perovskite F3KZn (Pm-3m) (pressure: 3 GPa) was studied in r2SCAN meta-GGA, where its calculated direct band gap equals 6.840 eV. Within HSE06 hybrid DFT, monoclinic AlCs3H4I2 (C2) is found to have a calculated minimum direct band gap of 5.21 eV. monoclinic LaN2O2Re (C2/c) was studied in HSE06 hybrid DFT, where its magnetic moment per atom equals 0.0 μB/atom. In the lab, Te2Ti (P-3m1) shows a formation enthalpy of -0.736 eV/atom. 1T-Te2Ti (P-3m1) was studied in r2SCAN meta-GGA, where its enthalpy of formation equals -0.8 eV atom⁻¹. InSCl (Pmmn) was studied in r2SCAN+rVV10, where its mass density equals 4.23 g cm⁻³, its formation energy with respect to competing phases equals 15 meV atom⁻¹ and its cohesive energy Ec equals 3.41 eV atom⁻¹. orthorhombic NbO4P (Pna21) was studied in DFT-LDA (remark: doubtful), where its mh* (harmonic average over directions) equals 2.688 mₑ. In the lab, BBe2F2O3Tl (R32) shows a volume of 12.60 Å³/atom (293 K, diffraction). rhombohedral BBe2F2O3Tl (R32) was studied in r2SCAN meta-GGA, where its average volume per atom equals 12 A^3/atom. Within r2SCAN+rVV10, monoclinic S2Sb (C2/m) is found to have a static k value of 127. cubic Hf2MnRe (Fm-3m) was studied in DFT (PBEsol), where its average volume per atom equals 16 A^3/atom. rhombohedral F3Ni (R-3) (element: Ni) was studied in PBEsol+U+V, where its average linear-response Hubbard U equals 9.48 eV, its average metal–ligand intersite Hubbard V from linear response equals 1.45 eV and its fraction of d character at the top of the valence band in PBEsol+U+V equals 7 %. A sheet of GeAsSe (Pnna) (1 layer) was studied in DFT-LDA, where its cleaving energy equals 0.3 J m-2. Within r2SCAN meta-GGA, tetragonal Al4HfNi2Zn (I4/mmm) is found to have an elastic shear modulus of 87 GPa and an E of 214 GPa.